Simulation summary

DFT-r2SCAN run on half-Heusler MgNiSb (F-43m), 121Sb Mössbauer spectrum finished: isomer shift against InSb (Sb) = 1.85 mm/s, quadrupole coupling (Sb) = 0.00 mm/s
DFT-r2SCAN run on Pb5Zn3S8 (Pm, No. 6) finished: formation energy = -0.65 eV/atom
DFT-r2SCAN run on Cs2Cu2P6O18·8H2O (P-1, No. 2) finished: distance to the next valence band of its spin = 0.12 eV, distance to the valence top of the other spin = 0.56 eV
r2SCAN+U run on rhodonite (Mn4CaSi5O15) finished: Curie Weiss temperature = -16 K
DFT-HSE06 run on ZnAuAgPd2 (Cmcm, No. 63) finished: formation energy = -0.42 eV/atom
DFT-r2SCAN run on Y8CoAl3 (P63mc) finished: shear modulus = 33.5 GPa, Young's modulus = 83.5 GPa, Poisson ratio = 0.25, density = 4.51 g/cm³, hydrostatic bulk modulus = 53.9 GPa, universal anisotropy index = 0.28
r2SCAN+rVV10 run on FrCmTe2 (R-3m, No. 166) finished: mean Bader charge (Fr) = 0.76 e, mean Bader charge (Cm) = 1.67 e, mean Bader charge (Te) = -1.22 e
r2SCAN+rVV10 run on C4H10NO5P (P-1, No. 2) finished: volume = 8.6 Å³/atom [lab value: volume = 9.61 Å³/atom (293 K, diffraction)]
HSE06 + spin-orbit coupling run on BTe (R-3m, No. 166) finished: undoped Seebeck coefficient with scattering by density of states (900 K) = 616 μV/K
r2SCAN+rVV10 run on P42/mnm RuO2 (110)/Pm-3m ScAl3 (100) finished: work of separation = 4.36 J/m², shortest distance across = 1.80 Å, contact potential = 1.77 eV
r2SCAN and r2SCAN+rVV10 run on Sr(H2PO2)2 (C2/c) finished: electronic permittivity = 2.66, ionic permittivity = 2.22, refractive index = 1.63, birefringence = 0.018, reflectance below the gap = 0.057, electronic polarisability = 11.2 Å³ per formula unit
r2SCAN+U run on Ba5V1.25Cr3.75O14 (C2/m, No. 12), disordered solid solution (remark: The cell didn't keep the structure that is given, since the atoms of one kind of site moved 0.09 Å together, so its values are those of a distorted form) finished: volume = 14.3 Å³/atom